Calculated properties

## TlHgCl3 [Pnma]
B3LYP results
remark: it relaxed far from the starting structure
energy of formation: -0.89 eV per atom

## Sn3Si2 [R-3m]
hybrid DFT (HSE06) results
energy of formation: 0.14 eV per atom

## FeNi5Zn4 [P4/mmm]
DFT (r2SCAN) results
net moment: 0.41 μB per atom

## LaAgCu2F8 [No. 82]
r2SCAN+U results
net moment: 0.17 μB per atom

## Sc4ZnGaO [No. 63]
DFT (r2SCAN) results
quadrupole coupling size (Ga): 3.64 MHz
highest NQR line (Ga): 1.83 MHz
field gradient Vzz (O): 3.85 ×10²¹ V/m²
field gradient's asymmetry (O): 0.00
quadrupole coupling size (O): 2.38 MHz
highest NQR line (O): 0.714 MHz

## Y3Sn7 [No. 65], (100) surface, 8.7 Å film
DFT (LDA) results
remark: doubtful: it includes the strain energy of another functional's geometry
surface energy: 0.99 J/m²

## BeCd3Se2Te2 [No. 42]
DFT-PBEsol results
hole mass (harmonic mean over directions): 0.221 m_e
shear modulus (Hill average): 19.33 GPa
Young's modulus (Hill average): 51.46 GPa
highest zone-centre vibration of the computed cell: 439.2 cm⁻¹
energy of mixing from Be2SeTe and Cd2SeTe in the P-4m2 structure: 14.88 meV/atom
Poisson's ratio (Hill average): 0.331

## BaAg2TiO4 [No. 23]
DFT (r2SCAN) results
mean Bader basin volume (Ag): 18.6 Å³
mean Bader basin volume (Ba): 23.5 Å³
mean Bader basin volume (Ti): 8.2 Å³
mean Bader basin volume (O): 14.2 Å³

## CaLa3Ti4O12 [No. 6], F incorporated on the O sublattice (FO) (site 7 of 8), 1 in 24
r2SCAN+D3(BJ)-ATM results
density of states within about 0.4 eV of the Fermi level: 0.424 states/eV per atom

## KPuSnF6 [No. 143]
DFT (r2SCAN) results
sizes of spin moments (with spin-orbit coupling, Pu): 4.32 μB

## Lu2Ru2O7 [No. 227], at 300 K
DFT (r2SCAN) results
cubic forces at classical thermal displacements percent of harmonic: 14
four phonon percent of heat carrying phonons scattering: 12
tunnelling percent of conductivity: 14

## AgAlO2 [Pna21]
hybrid DFT (HSE06) results
computed widest gap near the Fermi level: 2.376 eV
computed gap between filled and empty levels: 2.376 eV
experiment: band gap = 2.95 eV (powder)

## YSc4BN6 [P2/m]
mBJ results
computed smallest direct gap: 1.165 eV

## CaYCuTeSe2 [No. 63], La incorporated on the Ca sublattice (LaCa)
r2SCAN+rVV10 with HSE06 band edges results
transition level above valence band (+1/0): 1.42 eV
transition level below conduction band (+1/0): 0.05 eV

## Y7Ru2Te2 [No. 44]
DFT (r2SCAN) results
remark: metallic, and in good metals electrons carry most of the heat
bulk over shear modulus: 1.93
longitudinal sound speed: 4.25 km/s
transverse sound speed: 2.35 km/s
mean sound speed: 2.62 km/s
Debye temperature: 260 K
minimum lattice thermal conductivity: 0.55 W/(m K)

## Ba2NF [No. 166]
HSEsol+SOC results
computed smallest direct gap: 1.819 eV

## Cu2CdSiTe2Se2 [Fmm2]
DFT (r2SCAN) results
Frohlich binding (hole): 8 meV
Frohlich binding (electron): 4 meV

## AlPbO3 [P-31m]
MACE-MPA-0 (machine-learned potential) results
lowest optical phonon at the zone centre (negative if imaginary): -86.61 cm⁻¹

## ordered Sr0.5Ca0.5PbTe0.5Se1.5 [No. 6]
DFT (LDA) results
volume: 28.9 Å³ per atom

## Sr2Pd6Sb [No. 12]
DFT (r2SCAN) results
elastic constant (C11): 128 GPa
elastic constant (C12): 65.7 GPa
elastic constant (C13): 84.7 GPa
elastic constant (C22): 145 GPa
elastic constant (C23): 86.3 GPa
elastic constant (C33): 133 GPa

## Ti6IrPd5 [No. 71]
DFT (r2SCAN) results
states at the Fermi level: 0.75 per eV per atom

## Al3BP3As [No. 25], -0.75% biaxial strain in the (001) plane
mBEEF results
computed band gap: 1.11 eV

## CoCu7 [No. 225]
hybrid DFT (HSE06) results
remark: not the ground state; doubtful
lowest optical phonon at the zone centre (negative if imaginary): 107.4 cm⁻¹

## Sc2ZrN3 [No. 139]
SevenNet-l3i5 (machine-learned potential) results
lowest optical phonon at the zone centre (negative if imaginary): 171.0 cm⁻¹